1. NbI2Br2 in #71: r2SCAN+rVV10 atomic volume 32.6 Å³/atom
2. Rb2TaSCl5 in I4mm: PET-MAD-S 1.6+D3(BJ) (machine-learned potential) atomic volume 27.5 Å³/atom
3. epsilon-TiO: DFT (PBEsol) atomic volume 10.1 Å³/atom; vs experimental value: TiO (Fm-3m): volume 9.11 Å³/atom (diffraction)
4. Mg4LaIn3 in P4/mmm: r2SCAN meta-GGA atomic volume 26.3 Å³/atom
5. NaCl-type GaTe, uniaxially strained by -0.5% along [110]: DFT-LDA atomic volume 24.4 Å³/atom; vs experimental value: unstrained GaTe (C2/m): volume 29.94 Å³/atom (diffraction)
6. BaSr2S3 in #164: r2SCAN+rVV10 atomic volume 29.0 Å³/atom
7. Zr9Mo4Rh in #194: r2SCAN meta-GGA atomic volume 20.5 Å³/atom
8. Sr2CuGeSi2 in #69: r2SCAN meta-GGA atomic volume 23.0 Å³/atom
9. TiNb2C2 in #71: r2SCAN+SOC atomic volume 12.9 Å³/atom
10. MgMoAu2 in #123: r2SCAN meta-GGA atomic volume 16.6 Å³/atom
11. C11H13Br2N3Ni in #2: r2SCAN+rVV10 atomic volume 10.4 Å³/atom
12. C6H12N2O8 in #2, 2 GPa: PET-OMat-S+D3(BJ) (machine-learned potential) atomic volume 7.9 Å³/atom; vs experimental value: C6H12N2O8 (P-1) at ambient pressure: volume 8.99 Å³/atom (120 K, diffraction)
13. MgZnSi2Sb3P in P1, +1.6% uniaxial strain along [001]: DFT (PBEsol) atomic volume 26.1 Å³/atom
14. Li2PtGa in #216: r2SCAN meta-GGA atomic volume 13.6 Å³/atom; vs experimental value: volume 13.97 Å³/atom (diffraction)
15. LiZr2PS2 in #194: r2SCAN meta-GGA atomic volume 18.4 Å³/atom
16. Sr2Mg3Al in #166: r2SCAN meta-GGA atomic volume 29.1 Å³/atom